{"formula": "C₂Ta₂VW", "sg": "P3m1", "xc": "MACE-MPA-0 (machine-learned potential)", "lowest optical-branch frequency at the BZ center (negative for an imaginary mode) [cm⁻¹]": 62.26}
{"formula": "SSe₃Sn₄", "sg": "Pm", "xc": "HSE06+D3", "formation energy per atom [eV atom⁻¹]": -0.5}
{"formula": "beryllium chloride", "sg": "P4₂/nmc", "xc": "the learned potential PET-MAD, at its own relaxed structure and not DFT's", "volume after relaxation with a machine-learning potential only [A^3/atom]": 20.23, "formation energy after relaxation with a machine-learned potential only [eV atom⁻¹]": -1.620, "energy above hull (E_hull) from relaxation with only a machine learning interatomic potential [meV per atom]": 32}
{"formula": "PdSiZr", "sg": "F-43m", "xc": "PET-OMAD-S (machine-learned potential)", "volume [A^3/atom]": 18}
{"formula": "CuHf₂Te₆", "sg": "Pm", "xc": "r2SCAN+rVV10", "volume [A^3/atom]": 27}
{"formula": "gallium antimonide", "case": "-2% biaxial strain in the (001) plane", "xc": "PET-MAD-S 1.6 (machine-learned potential)", "remark": "without LO-TO splitting", "ω_max(Γ) [cm⁻¹]": 229, "experimental value": "unstrained GaSb (zinc blende, F-43m): highest zone-centre phonon = 225.6 cm⁻¹ (Raman scattering)"}
{"formula": "Ga₂SeTe", "sg": "P-3m1", "case": "sheet, 2 layers", "xc": "HSE06@PBE", "surface ionization potential [eV]": 5.3}
{"formula": "LiMgO₄V", "sg": "Cmcm", "case": "neutral Li vacancy, 28-atom cell", "xc": "GGA-PBE", "average outward relaxation of the first-neighbor shell around the defect [Å]": 0.083, "maximum host-atom displacement [Å]": 0.091}
{"formula": "MoTi", "sg": "Pm-3m", "xc": "PET-OMat-S (machine-learned potential)", "volume [A^3/atom]": 16}
{"formula": "Li3Ge", "sg": "C2/m", "xc": "GGA-PBE", "magnetization M [μB per atom]": 0.0}
{"formula": "AlB2-type lutetium diboride", "sg": "P6/mmm", "xc": "r²SCAN", "shear elastic modulus [GPa]": 185.1, "Young modulus [GPa]": 415}
{"formula": "magnesium germanium nitride", "sg": "P3m1", "case": "+1.6% biaxial strain in the (0001) plane", "xc": "GGA-PBEsol", "lattice constant a [Å]": 3.260, "c lattice constant [Å]": 5.327, "D_calc [g/cm^3]": 4.231, "mean nearest-neighbour distance [Å]": 1.887, "shortest center-to-vertex distance in the Mg coordination polyhedron [Å]": 2.004, "maximum first-shell bond length around magnesium [Å]": 2.149, "experimental value": "unstrained MgGeN2 (Pna21): density = 4.41 g/cm³ (X-ray density, X-ray powder diffraction)"}
{"formula": "CHf₄N₃", "sg": "Pm-3m", "xc": "GGA-PBEsol", "K_0 [GPa]": 283}
{"formula": "P₂Rh₂Sr", "sg": "I4/mmm", "xc": "GGA-PBEsol", "D_calc [g/cm^3]": 6.617, "mean nearest-neighbour distance [Å]": 2.514, "lattice constant a [Å]": 3.908, "c lattice constant [Å]": 11.68, "mean distance d_avg of the 20 nearest atoms from the Sr site [Å]": 3.470, "experimental value": "a = 3.937, c = 11.715 Å (single crystal, 297.9 K, single-crystal X-ray diffraction)"}
{"formula": "Cu₂F₆Li", "sg": "C2", "xc": "r²SCAN", "magnetization M [μB per atom]": 0.0}
{"formula": "Se₄SnSr₂", "sg": "I-42d", "xc": "r2SCAN+rVV10", "volume [A^3/atom]": 35}